{"formula": "Zn2PN3", "sg": "Cmc21", "xc": "hybrid DFT (HSE06)", "calculated least direct gap [eV]": 4.97, "calculated band gap with spin-orbit coupling [eV]": 4.17, "experimental value": "band gap 4.2 eV (powder, N K-edge X-ray emission and absorption spectroscopy)"}
{"formula": "TlCdPuBr6", "sg": "P-31c, trigonal", "xc": "r2SCAN+U", "calculated least direct gap [eV]": 1.98, "calculated band gap with spin-orbit coupling [eV]": 1.82}
{"formula": "Pb4Cu(SO4)2(OH)6", "sg": "P-1, triclinic", "xc": "r2SCAN+U", "calculated least direct gap [eV]": 2.89, "calculated band gap with spin-orbit coupling [eV]": 2.72}
{"formula": "Ba3Zn2O5", "sg": "C2/m, monoclinic", "xc": "DFT (r2SCAN)", "calculated least direct gap [eV]": 2.09}
{"formula": "Mg5TeSe3S", "sg": "R3m, rhombohedral", "xc": "HSE06+D3", "calculated least direct gap [eV]": 2.24, "calculated band gap with spin-orbit coupling [eV]": 1.14}
{"formula": "Ac2(CN2)NI", "sg": "Cmmm", "xc": "hybrid DFT (HSE06)", "calculated least direct gap [eV]": 3.06, "calculated band gap with spin-orbit coupling [eV]": 2.35, "calculated least direct gap with spin-orbit coupling [eV]": 3.02}
{"formula": "SrB4O7 (strontium tetraborate)", "sg": "Pmn21, orthorhombic", "xc": "hybrid DFT (HSE06)", "calculated least direct gap [eV]": 9.59, "calculated band gap with spin-orbit coupling [eV]": 9.22, "experimental value": "optical gap 10.33 eV (orthorhombic Pmn21, optical absorption edge)"}
{"formula": "CsRbCd2F6", "sg": "P4/mmm", "xc": "hybrid DFT (HSE06)", "calculated least direct gap [eV]": 6.85, "calculated band gap with spin-orbit coupling [eV]": 5.32}
{"formula": "InGaAl2Br8", "sg": "P-3m1, trigonal", "xc": "r2SCAN+rVV10", "calculated least direct gap [eV]": 3.49}
{"formula": "BiMn2InO6", "sg": "R3, rhombohedral", "xc": "hybrid DFT (HSE06)", "calculated least direct gap [eV]": 1.50, "calculated band gap with spin-orbit coupling [eV]": 1.09}
{"formula": "Lu2Te4O11", "sg": "C2/c, monoclinic", "xc": "DFT (r2SCAN)", "calculated least direct gap [eV]": 3.88, "calculated band gap with spin-orbit coupling [eV]": 3.73}
{"formula": "BaV(PO4)2", "sg": "C2/m, monoclinic", "xc": "hybrid DFT (HSE06)", "calculated least direct gap [eV]": 3.15}
{"formula": "Ba5Ge2N6", "sg": "C2/c, monoclinic", "xc": "hybrid DFT (HSE06)", "calculated least direct gap [eV]": 2.28, "calculated band gap with spin-orbit coupling [eV]": 2.26}
{"formula": "Re2MnCuSi5", "sg": "Imm2, orthorhombic", "xc": "DFT (r2SCAN)", "calculated least direct gap [eV]": 0.68}
{"formula": "NiW2S6", "sg": "P-3m1, trigonal", "xc": "hybrid DFT (HSE06)", "calculated least direct gap [eV]": 1.47}
{"formula": "LaYSe3", "sg": "Pmmn, orthorhombic", "xc": "hybrid DFT (HSE06)", "calculated least direct gap [eV]": 1.16, "calculated band gap with spin-orbit coupling [eV]": 1.13}
{"formula": "TlAlO2", "sg": "R32, rhombohedral", "xc": "hybrid DFT (HSE06)", "calculated least direct gap [eV]": 3.70}
{"formula": "CuInGeSe4", "sg": "I-4, tetragonal", "xc": "r2SCAN+rVV10", "calculated least direct gap [eV]": 1.04}
{"formula": "NiAs-type BaO", "sg": "P63/mmc", "xc": "GW (G₀W₀@r2SCAN)", "calculated least direct gap [eV]": 4.22, "quasiparticle weight at valence top": 0.75, "quasiparticle weight at conduction bottom": 0.84, "calculated band gap with spin-orbit coupling [eV]": 4.13, "calculated least direct gap with spin-orbit coupling [eV]": 4.19, "experimental value": "BaO (NaCl type, Fm-3m): smallest direct gap 3.98 eV (single crystal, 2 K, direct gap at X point); BaO (cubic, Fm-3m): band gap 3.8 eV (300 K)"}
{"formula": "Cs2CoPd2Se4", "sg": "Fmmm, orthorhombic", "xc": "r2SCAN+rVV10", "calculated least direct gap [eV]": 0.78}
{"formula": "YInSe3", "sg": "R3m", "xc": "hybrid DFT (HSE06)", "calculated least direct gap [eV]": 1.35, "calculated band gap with spin-orbit coupling [eV]": 1.20, "density [g/cm³]": 4.90, "energy above competing phases [meV/atom]": 27}
{"formula": "Be19N12S", "sg": "P63/mmc, hexagonal", "xc": "hybrid DFT (HSE06)", "calculated least direct gap [eV]": 4.66}
{"formula": "LaScO3 (lanthanum scandium oxide)", "sg": "I4/mcm, tetragonal", "xc": "hybrid DFT (HSE06)", "calculated least direct gap [eV]": 4.69, "calculated band gap with spin-orbit coupling [eV]": 4.68, "experimental value": "LaScO3 (Pnma): band gap 6.0 eV (onset of optical conductivity)"}
{"formula": "RbTlCO3", "sg": "C2/m, monoclinic", "xc": "hybrid DFT (HSE06)", "calculated least direct gap [eV]": 3.85, "calculated band gap with spin-orbit coupling [eV]": 3.74, "calculated least direct gap with spin-orbit coupling [eV]": 3.77}